With DFT-r2SCAN, we obtain for orthorhombic InP4N7 (Pmn2_1) a bulk modulus B0 of 118 GPa. With DFT-r2SCAN, we obtain for monoclinic Mg6Se5S (C2/m) a bulk modulus B0 of 68 GPa. Calculations on orthorhombic Ca3Ni6Sn5 (Immm) with DFT-r2SCAN yield a bulk modulus B0 of 82 GPa. With DFT-r2SCAN, we obtain for BaMgPt2Ga (I-4m2) a bulk modulus B0 of 81 GPa. With vdW-DF3-opt2, we obtain for trigonal Zr3C2 (P-3m1) a bulk modulus B0 of 148 GPa. With r2SCAN+rVV10, we obtain for Ga2SbTe3 (Immm) a bulk modulus B0 of 49 GPa. With DFT-r2SCAN, we obtain for orthorhombic Cd2PbAs4 (Pnma) a bulk modulus B0 of 43 GPa. With PET-OMat-S (machine-learned potential), we obtain for ZrV2Ge2 (P4/mbm) a bulk modulus B0 of 144 GPa. Calculations on MgAl2SiO6 (R3) with SevenNet-l3i5 (machine-learned potential) yield a bulk modulus B0 of 214 GPa. Calculations on monoclinic C8H4Cu3N7 (C2/c) with r2SCAN+rVV10 yield a bulk modulus B0 of 54 GPa. Experimentally, NiWO4 (P2/c) has a bulk modulus of 137 GPa (monoclinic wolframite, powder, high-pressure synchrotron XRD). With r2SCAN+U, we obtain for wolframite NiWO4 a bulk modulus B0 of 175 GPa. With DFT-r2SCAN, we obtain for hexagonal Sc3Ru3SiP2 (P-62m) a bulk modulus B0 of 182 GPa. With DFT-r2SCAN, we obtain for Mg4Ag3Ga (P4/mmm) a bulk modulus B0 of 66 GPa. Calculations on tetragonal CoNi7Si2 (I4/mmm) with MACE-MPA-0 (machine-learned potential) (remark: not the ground state) yield a bulk modulus B0 of 176 GPa. Calculations on tetragonal CoPt5As (P4/mmm) with DFT-r2SCAN yield a bulk modulus B0 of 216 GPa. Calculations on cubic Sc6In2O (Fm-3m) with DFT-r2SCAN yield a bulk modulus B0 of 82 GPa. With DFT-r2SCAN, we obtain for monoclinic Hf2Ti3Sb2 (C2/m) a bulk modulus B0 of 108 GPa. With r2SCAN+U, we obtain for triclinic LuV2O6 (P-1) a bulk modulus B0 of 110 GPa. Calculations on tetragonal Ba3P2 (I-42d) with r2SCAN+rVV10 yield a bulk modulus B0 of 31 GPa. With DFT-r2SCAN, we obtain for Al2WO6 (P-31m) a bulk modulus B0 of 270 GPa. In experiments on ErVO4 (I41/amd), the bulk modulus is 134 GPa (single crystal, single-crystal XRD in helium). With DFT-PBE, we obtain for zircon ErVO4 a bulk modulus B0 of 133 GPa. Calculations on monoclinic Mg2AgInS4 (Cm) with DFT-PBEsol yield a bulk modulus B0 of 55 GPa. Calculations on triclinic Hf3SnO8 (P1) with DFT-r2SCAN yield a bulk modulus B0 of 215 GPa. With DFT-HSE06, we obtain for HfTa2N (P4/nmm) a bulk modulus B0 of 229 GPa.